rhombohedral cadmium uranate
functional: r2SCAN
bulk modulus B: 170 GPa

C8H8HgN4S2 (space group Fdd2, No. 43)
functional: r2SCAN+rVV10
bulk modulus B: 16 GPa

BaRhIn (space group C2/m, No. 12)
functional: r2SCAN
bulk modulus B: 36 GPa

V6WMn2 (space group C2/m)
functional: r2SCAN
bulk modulus B: 233 GPa

SmCoSb2 (space group P4/nmm, No. 129)
functional: r2SCAN
bulk modulus B: 76 GPa

Sr2PdAu3 (space group Pmm2)
functional: r2SCAN
bulk modulus B: 60 GPa

SrPb4S5 (space group Immm, No. 71)
functional: MACE-MPA-0 (machine-learned potential)
bulk modulus B: 50 GPa

ZrTa5C5 (space group C2/m)
functional: r2SCAN
bulk modulus B: 286 GPa

Hf5Pt3 (space group P-4m2, No. 115)
functional: PET-MAD-S 1.6 (machine-learned potential)
bulk modulus B: 153 GPa

CuGaGeS4 (space group I-4, No. 82)
functional: r2SCAN
bulk modulus B: 52 GPa

SrAg2F6 (space group Cmcm, No. 63)
functional: r2SCAN
bulk modulus B: 40 GPa

TiCuAs2 (space group P4/nmm, No. 129)
functional: r2SCAN
bulk modulus B: 115 GPa

ZrZn7 (space group Fm-3m, No. 225)
functional: PBEsol
bulk modulus B: 89 GPa

Zr3RuO (space group Cmcm)
functional: r2SCAN
bulk modulus B: 167 GPa

Ba4Sb6O19 (space group I41/amd, No. 141)
functional: r2SCAN
bulk modulus B: 132 GPa

Mn2FeSn (space group Imm2, No. 44)
functional: r2SCAN
bulk modulus B: 93 GPa

orthorhombic Sr2VO4
functional: r2SCAN+U
bulk modulus B: 77 GPa
measured: Sr2VO4 (I4/mmm): bulk modulus = 135 GPa (powder, Vinet fit)

Ca4Au10In3 (space group Cmce, No. 64)
functional: r2SCAN
bulk modulus B: 82 GPa

CoCrF6 (space group P-1, No. 2)
functional: r2SCAN+U
bulk modulus B: 44 GPa

La2CuAg (space group Pmc21, No. 26)
functional: r2SCAN
bulk modulus B: 52 GPa

Ti(SeO3)2 (space group P21/c, No. 14)
functional: r2SCAN
bulk modulus B: 28 GPa

Sc2WMoC3 (space group Cm, No. 8)
functional: r2SCAN
bulk modulus B: 172 GPa

Ca2Pd6Sn (space group C2/m, No. 12)
functional: r2SCAN
bulk modulus B: 106 GPa

NiV2Se4 (space group C2/m, No. 12)
functional: r2SCAN
bulk modulus B: 74 GPa

RbAuF4 (space group I4/mcm)
functional: r2SCAN
bulk modulus B: 23 GPa

strontium thioaluminate (space group I422, No. 97)
functional: r2SCAN
bulk modulus B: 40 GPa

Nd2PdGe3 (space group Pmm2)
functional: r2SCAN
bulk modulus B: 89 GPa

Sc2ZrAuCu2Al3 (space group Amm2, No. 38)
functional: PET-OMat-S (machine-learned potential)
bulk modulus B: 103 GPa

SrNi5Ge2 (space group Immm)
functional: r2SCAN
bulk modulus B: 119 GPa

hcp Co (space group P63/mmc)
functional: vdW-DF-cx
bulk modulus B: 240 GPa
measured: bulk modulus = 191.4 GPa (hcp)

La2Y (space group P-3m1, No. 164)
functional: r2SCAN
bulk modulus B: 26 GPa

ScCu2 (space group I4/mmm, No. 139)
functional: r2SCAN
bulk modulus B: 112 GPa